Experiment gives C18H18O6Zn (C2) a volume of 9.98 Å³/atom (299 K, diffraction). r²SCAN+rVV10 predicts that C₁₈H₁₈O₆Zn (C2) has a volume of 9.1 Å³/atom. HISS predicts that NaMgCuF₆ (P312) has a volume of 12.4 Å³/atom. GGA-PBEsol gives In₂Ga₂AlP₅ (I-4m2) a volume of 22.2 Å³/atom. r²SCAN+U predicts that Li₂VF₄ (Imma) has a volume of 10.6 Å³/atom. r²SCAN+U predicts that MnMoF5 (C2/c) has a volume of 14.5 Å³/atom. PET-OMat-S (machine-learned potential) gives Ti₃Fe₄Ga (P4/mmm) ((001) in-plane biaxial strain of +1.5%) a volume of 12.9 Å³/atom. HISS predicts that RhPd (R-3m) has a volume of 14.1 Å³/atom. HSE predicts that Sr₂CaPbTe₄ (P2/m) has a volume of 35.7 Å³/atom. r²SCAN predicts that Ca3Fe4V6O24 (P-1) has a volume of 13.3 Å³/atom. r²SCAN+rVV10 gives MgInTe₂ (R-3m) a volume of 28.0 Å³/atom. Experiment gives K2AgSb (C2221) a volume of 33.97 Å³/atom (diffraction). r²SCAN gives K₂AgSb (Cmcm) a volume of 34.2 Å³/atom. Experiment gives ZnS (P3m1) a volume of 19.78 Å³/atom (diffraction). PET-MAD-S 1.6 (machine-learned potential) predicts that ZnS (P3m1) has a volume of 19.6 Å³/atom. r²SCAN gives Sc6AsP2Sb3 (C2/m) a volume of 22.2 Å³/atom. r²SCAN gives HfNbCu2 (P4mm) a volume of 15.7 Å³/atom. r²SCAN predicts that Mn₂IrPd₂Be (P4/mmm) has a volume of 13.2 Å³/atom. r²SCAN+rVV10 predicts that K₂In₂BiSb (Cm) has a volume of 33.5 Å³/atom. r²SCAN+rVV10 gives Ca₃GeSe₄ (Pmm2) a volume of 25.2 Å³/atom. SCAN+rVV10 gives MgSn₄Se₅ (R-3m) ((0001) in-plane biaxial strain of +1%) a volume of 26.0 Å³/atom. r²SCAN gives Pu₂Ti₂O₇ (C2/m) a volume of 15.8 Å³/atom. r²SCAN predicts that Rh₇Ir₃ (C2/m) has a volume of 13.8 Å³/atom. Experimentally, N2O4 (P21/c) has a volume of 13.54 Å³/atom (228 K, diffraction). rev-vdW-DF2 predicts that monoclinic N₂O₄ has a volume of 13.3 Å³/atom. r²SCAN gives YCo₄Zn (F-43m) a volume of 13.8 Å³/atom. Measurements on ScPd3 (Pm-3m) find a volume of 15.50 Å³/atom (diffraction). GGA-PBEsol predicts that L12 ScPd3 (Pm-3m) has a volume of 15.3 Å³/atom. r²SCAN predicts that Ti2Rh5Al (Pbam) has a volume of 13.9 Å³/atom. As measured, Li (Fm-3m) has a volume of 21.35 Å³/atom (diffraction). MEAM (force field) predicts that Li (Fm-3m) has a volume of 21.3 Å³/atom. r²SCAN gives a random alloy of CaNi1.5Co0.5Ge2 (I4/mmm) a volume of 16.3 Å³/atom. MACE-MPA-0 (machine-learned potential) gives PtNi₂Al (I-4m2) a volume of 12.6 Å³/atom. r²SCAN gives Al4Ge3 (R-3m) a volume of 21.8 Å³/atom. GGA-PBEsol gives MgAu₂SnSe₃Te (Cm) a volume of 27.5 Å³/atom. r²SCAN predicts that MnZr₂S₄ (C2/m) has a volume of 19.7 Å³/atom. r²SCAN gives GaTaO₂ (Pmma) a volume of 14.9 Å³/atom. AM05 predicts that Ag2SnSTeSe (Cc) has a volume of 28.3 Å³/atom.